First-principles data

Q: What does r²SCAN give for V5FeSi2 [P-4m2, No. 115]?
A: The net magnetic moment is 0.00 μB/atom.

Task: estimate the r2SCAN+rVV10 shifted to the HSE06 gap result for C10H11NOS [P-1, No. 2].
Answer: refractive index at long wavelengths 1.77, electronic permittivity 3.15, refractive index at 589 nm 1.81, birefringence at long wavelengths 0.304, birefringence at 589 nm 0.336 and Abbe number 32

As measured, unstrained GaAs (F-43m) has a volume of 22.59 Å³/atom (diffraction).
Q: What does CHGNet 0.3.0+D3(BJ) (machine-learned potential) give for SC16 gallium monoarsenide [Pa-3, No. 205] (+2.25% (111) biaxial strain)?
A: The volume is 20.9 Å³/atom.

Q: What does r²SCAN give for the Ge_Al defect (next to 2 Al, 8 Cu and 2 Ti) in TiNiCu4Al2 [Pmmm, No. 47] (12.5% Ge doping, +1% biaxial strain in the (010) plane ({100} in the parent tetragonal cell))?
A: The density of states within about 0.4 eV of the Fermi level is 0.539 states/eV per atom.

Task: estimate the r2SCAN + spin-orbit coupling result for holes in In4As3P [Pmm2] (remark: The undoped crystal's own electrons and holes change the coefficient by 10 μV/K or more up to 10¹⁸ per cm³ at 600 K and up to 10¹⁹ at 900 K, and the second set's often at heavier doping and lower temperature too. Those values, of which some even have their sign reversed, hang on the gap, and on giving electrons and holes the same relaxation time. r2SCAN usually makes a gap too narrow. HSE06 gives these bands a gap of 0.59 eV).
Answer: Seebeck coefficient at 600 K (doping 1e+19 per cm³) 364 μV/K, Seebeck coefficient at 600 K (doping 1e+20 per cm³) 196 μV/K and Seebeck coefficient at 600 K (doping 1e+21 per cm³) 77 μV/K

Experiment gives Co3Sn2S2 (R-3m) an ordered moment of 0.3 μB (rhombohedral shandite, for Co, earlier transport measurements as cited).
Task: estimate the r²SCAN result for shandite Co3Sn2S2.
Answer: spin moment of Co 0.44 μB

Q: What does r²SCAN give for Fe8Al3 [R-3m, No. 166]?
A: The net magnetic moment is 1.77 μB/atom.

Q: What does r2SCAN+D3(BJ) give for C5H4F2OS2 [C2/c] (+1.5% biaxial strain in the (100) plane)?
A: The calculated band gap is 3.56 eV.

Task: estimate the r2SCAN with HSE06 band edges result for Mg on Cu's site in CuAlTeSe [Cc] (remark: further charges may be stable).
Answer: transition level above valence band (+1/-1) 2.01 eV and transition level below conduction band (+1/-1) 0.15 eV

Task: estimate the r2SCAN+U result for GaCrGeO6 [P4_2nm, No. 102].
Answer: field gradient Vzz (Ga) 1.95 ×10²¹ V/m², field gradient's asymmetry (Ga) 0.14, quadrupole coupling size (Ga) 8.08 MHz, highest NQR line (Ga) 4.05 MHz, field gradient Vzz (Cr) 8.00 ×10²¹ V/m² and field gradient's asymmetry (Cr) 0.25

Q: What does r2SCAN+U give for manganese(II) aluminate spinel [Fd-3m, No. 227]?
A: The mean phonon frequency (Mn) is 227 cm-1, the mean phonon frequency (Al) is 415 cm-1 and the mean phonon frequency (O) is 503 cm-1.

Task: estimate the r²SCAN result for MgCd3O4 [P-43m, No. 215] (temperature: 300 K).
Answer: cubic forces at classical thermal displacements percent of harmonic 23, four phonon percent of heat carrying phonons scattering 13 and tunnelling percent of conductivity 2

In experiments on PrOCl (P4/nmm), the volume is 18.63 Å³/atom (diffraction).
Q: What does r²SCAN give for PbFCl-type praseodymium oxide chloride?
A: The volume is 19.1 Å³/atom.

Task: estimate the r2SCAN+U result for a random alloy of BaMo0.7Sn0.3(PO4)2 [P-1].
Answer: mean nearest neighbour distances (Mo–O) 2.03 Å and mean nearest neighbour distances (Sn–O) 2.04 Å

Task: estimate the r2SCAN+U result for NiCr2O6 [P-1, No. 2].
Answer: electron mass (along c) 3.6 m_e

Task: estimate the r2SCAN+U result for NaLaCoWO6 [P2_1, No. 4].
Answer: rms displacement at 298 K (Co, a) 0.068 Å, rms displacement at 298 K (Co, b) 0.070 Å, rms displacement at 298 K (Co, c) 0.070 Å, rms displacement at 298 K (W, a) 0.059 Å, rms displacement at 298 K (W, b) 0.060 Å and rms displacement at 298 K (W, c) 0.061 Å

Task: estimate the PBEsol+SOC result for Ba2SbZnN [P4/mmm, No. 123].
Answer: density of states within about 0.2 eV of the Fermi level 0.547 states/eV per atom

Q: What does r2SCAN+U give for Na3Sr2MoO6 [C2/m, No. 12]?
A: The electron density of states mass is 4.6 m_e, the effective density of conduction states at 300 K is 2.4e+20 per cm³, the distance to the next conduction band of its spin is 0.02 eV, the hole mass is 31 m_e, the hole density of states mass is 13 m_e and the effective density of valence states at 300 K is 1.2e+21 per cm³.

Q: What does r²SCAN give for omega-hafnium metal (temperature: 600 K) (remark: metallic, and in good metals electrons carry most of the heat; by r2SCAN, their part is 20 W/(m K) at 300 K; the lattice part leaves out scattering by electrons, so may be too high)?
A: The lattice thermal conductivity is 4.5 W/(m K), the isotopically pure lattice thermal conductivity is 4.5 W/(m K), the lattice thermal conductivity in 100 nm grains is 3.6 W/(m K), the lattice thermal diffusivity is 2.4 mm²/s, the isochoric heat capacity is 1.87 MJ/(m³ K) and the heat capacity weighted anharmonic linewidth percent of frequency is 2.9.

Task: estimate the r2SCAN+U result for Bi12MnO20 [C2].
Answer: effective density of valence states at 300 K 3.9e+20 per cm³, distance to the next valence band of its spin 0.69 eV and distance to the valence top of the other spin 0.91 eV

Task: estimate the r²SCAN result for Ca2ZnAl [Amm2, No. 38].
Answer: mean Bader charge (Ca) 1.30 e, mean Bader charge (Zn) -1.52 e and mean Bader charge (Al) -1.08 e

Q: What does r²SCAN give for Ba(BF4)(PF6) [P-62m, No. 189]?
A: The mean electron effective mass is 0.66 m_e.

Q: What does r2SCAN with HSE06 band edges give for Mg on In's site in delafossite CuInO2 [R-3m]?
A: The transition level above valence band (0/-1) is 0.14 eV and the transition level below conduction band (0/-1) is 1.55 eV.

Task: estimate the r²SCAN result for the (100) facet of Y4C7 [P2_1/c, No. 14] (C termination above C (out of YC), Y (out of YC), C, 2 Y, C, C (out of YC), Y (out of YC) and 2 C, from the bulk band edges).
Answer: surface ionization energy 3.88 eV